Computed values

Formula, Symmetry, Method, a-axis CTE at 300 K [×10⁻⁶ K⁻¹], Axial thermal expansivity (1/b)(db/dT) at 300 K [×10⁻⁶ K⁻¹], Lattice thermal expansion coefficient (1/c)(dc/dT) at 300 K [×10⁻⁶ K⁻¹], measured
monoclinic lanthanum vanadate, -, r²SCAN, 11.6, 6.0, 8.8, "linear thermal expansion coefficient = 9.74 10⁻⁶/K (303 to 1173 K, high-temperature powder XRD)"
calciotantite (CaO11Ta4), -, r²SCAN, 7.4, 7.4, -1.7, -
AlB2-type hafnium diboride, -, r²SCAN, 4.4, 4.4, 6.2, "linear thermal expansion coefficient = 5.2 10⁻⁶/K (in the basal plane, 300 K, high-temperature X-ray powder diffraction), linear thermal expansion coefficient = 6 10⁻⁶/K (along c, 300 K, high-temperature X-ray powder diffraction)"
Cu3Ni, "Cmmm, no. 65", r²SCAN, 12.9, 14.1, 13.1, -
X1 phase yttrium orthosilicate, -, r²SCAN, 5.7, 13.9, 3.9, "Y2SiO5 (phase not stated): linear thermal expansion coefficient = 6.67 10⁻⁶/K (ceramic, 298 to 1723 K)"
Cu2S3Si, "Cmc21, no. 36", r²SCAN, 12.1, 13.0, 8.7, -
O12Sc6W, "R-3, no. 148", r²SCAN, 6.6, 6.6, 8.3, -